BaMg2Bi2 (C2/m, No. 12) by PBEsol -> mean linear thermal expansion coefficient at 300 K 14.39 10⁻⁶/K, mean Grüneisen parameter at 300 K 1.274, heat capacity at constant pressure at 300 K 122.25 J/(mol K), entropy at 298.15 K 216.50 J/(mol K)
rocksalt SrTe (Fm-3m, No. 225) by PET-OMAD-S (machine-learned potential) -> mean linear thermal expansion coefficient at 300 K 14.22 10⁻⁶/K, mean Grüneisen parameter at 300 K 1.248, heat capacity at constant pressure at 300 K 49.72 J/(mol K), entropy at 298.15 K 92.26 J/(mol K)
rocksalt TiC (Fm-3m, No. 225) by PBEsol -> mean linear thermal expansion coefficient at 300 K 5.527 10⁻⁶/K, mean Grüneisen parameter at 300 K 1.568, heat capacity at constant pressure at 300 K 34.10 J/(mol K), entropy at 298.15 K 23.72 J/(mol K) [measured: linear thermal expansion coefficient 7.4 10⁻⁶/K (B1 (NaCl), MC_x), heat capacity 33.8 J/(mol K) (NaCl type), standard entropy 24.2 J/(mol K) (298 K)]
Mg4Ag3AuSb4 (P-43m, No. 215) by PBEsol -> mean linear thermal expansion coefficient at 300 K 15.62 10⁻⁶/K, mean Grüneisen parameter at 300 K 1.844, heat capacity at constant pressure at 300 K 296.6 J/(mol K), entropy at 298.15 K 473.0 J/(mol K)
γ-CuI (F-43m, No. 216) by PBEsol -> mean linear thermal expansion coefficient at 300 K 13.18 10⁻⁶/K, mean Grüneisen parameter at 300 K 1.292, heat capacity at constant pressure at 300 K 49.28 J/(mol K), entropy at 298.15 K 88.70 J/(mol K) [measured: linear thermal expansion coefficient 19.2 10⁻⁶/K, heat capacity 54.06 J/(mol K) (298.15 K), standard entropy 96.6 J/(mol K) (marshite, 298 K)]
zinc-blende InP (F-43m), at 4 GPa by LDA -> mean linear thermal expansion coefficient at 300 K 1.859 10⁻⁶/K, mean Grüneisen parameter at 300 K 0.317, heat capacity at constant pressure at 300 K 44.46 J/(mol K), entropy at 298.15 K 62.70 J/(mol K) [measured: InP (F-43m) at ambient pressure: linear thermal expansion coefficient 4.6 10⁻⁶/K (300 K), Grüneisen parameter 0.6 (high-temperature value, thermal expansion), standard entropy 59.8 J/(mol K) (298.15 K, evaluated compilation); InP (cubic, F-43m) at ambient pressure: heat capacity 45.44 J/(mol K)]
AlB2-type MgB2 (P6/mmm, No. 191) by PET-OMAD-S (machine-learned potential) -> mean linear thermal expansion coefficient at 300 K 4.376 10⁻⁶/K, mean Grüneisen parameter at 300 K 0.699, heat capacity at constant pressure at 300 K 47.91 J/(mol K), entropy at 298.15 K 33.42 J/(mol K) [measured: linear thermal expansion coefficient 8.3 10⁻⁶/K (298 K, approximate value), heat capacity 11.43 cal/(mol K) (293 K), standard entropy 8.6 cal/(mol K) (298 K)]
rocksalt ScS (Fm-3m, No. 225) by LDA -> mean linear thermal expansion coefficient at 300 K 11.20 10⁻⁶/K, mean Grüneisen parameter at 300 K 1.780, heat capacity at constant pressure at 300 K 45.86 J/(mol K), entropy at 298.15 K 51.30 J/(mol K)